Computed values

Compound & Symmetry & Functional & Remark & Result & expt. \\
\hline
Cu2Ba3O4Cl2 & Pmma & r2SCAN+U & - & Neel temperature 18 K; magnetic transition temperature (MFA) 71 K; Θ_CW 63 K; magnon bandwidth 76 meV; maximum magnon velocity v_max 1.8 km s⁻¹; lowest magnon velocity 1.2 km s⁻¹ & Néel temperature = 20 K (roughly, by magnetisation measurements), Curie-Weiss temperature = 21 K (single crystal, same for all three axes within error, magnetic susceptibility) \\
barium gallium molybdenum oxide (Ba2GaMoO6) & I4/mmm & r2SCAN+U & - & Neel temperature 20 K; magnetic transition temperature (MFA) 48 K; Θ_CW -48 K; magnon bandwidth 25 meV; maximum magnon velocity v_max 15 km s⁻¹ & - \\
Rb3FeF6 & Fm-3m & r2SCAN+U & - & Neel temperature 1.1 K; magnetic transition temperature (MFA) 1.6 K; Θ_CW -1.6 K; magnon bandwidth 0.16 meV & - \\
FeOTe & Cmmm & r2SCAN meta-GGA & - & Neel temperature 383 K; magnetic transition temperature (MFA) 562 K; magnon bandwidth 88 meV; maximum magnon velocity v_max 40 km s⁻¹; lowest magnon velocity 22 km s⁻¹ & - \\
V-Mo-Mn compound V3MoMn2 & P4/mmm & r2SCAN meta-GGA & may be wrong, to judge by measurements & Neel temperature 2060 K; magnetic transition temperature (MFA) 3190 K; Θ_CW -5140 K; magnon bandwidth 902 meV; maximum magnon velocity v_max 180 km s⁻¹ & - \\
hafnium iron carbide (Hf3FeC) & Cmcm & r2SCAN meta-GGA & - & Neel temperature 504 K; magnetic transition temperature (MFA) 607 K; Θ_CW -71 K; magnon bandwidth 215 meV; maximum magnon velocity v_max 68 km s⁻¹; lowest magnon velocity 52 km s⁻¹ & - \\
KCaFeBr5 & C2/c & r2SCAN+U+rVV10 & - & Neel temperature 1.4 K; magnetic transition temperature (MFA) 2.2 K; Θ_CW -2.4 K; magnon bandwidth 0.33 meV; maximum magnon velocity v_max 0.22 km s⁻¹; lowest magnon velocity 0.05 km s⁻¹ & - \\
sodium thallium iron chloride (NaTl3Fe2Cl8) & C2 & r2SCAN+U+rVV10 & - & Neel temperature 4.1 K; magnetic transition temperature (MFA) 8.0 K; Θ_CW -9.9 K; magnon bandwidth 1.1 meV; maximum magnon velocity v_max 0.64 km s⁻¹; lowest magnon velocity 0.17 km s⁻¹ & - \\
thallium manganese zirconium fluoride (TlMnZrF7) & Cmcm & r2SCAN+U & - & Neel temperature 0.71 K; magnetic transition temperature (MFA) 1.6 K; Θ_CW -2.1 K & - \\
FeCuPb2Sr2O6 & Pnc2 & r2SCAN meta-GGA & - & Neel temperature 364 K; magnetic transition temperature (MFA) 760 K; Θ_CW -696 K; magnon bandwidth 85 meV; maximum magnon velocity v_max 37 km s⁻¹; lowest magnon velocity 7.9 km s⁻¹ & - \\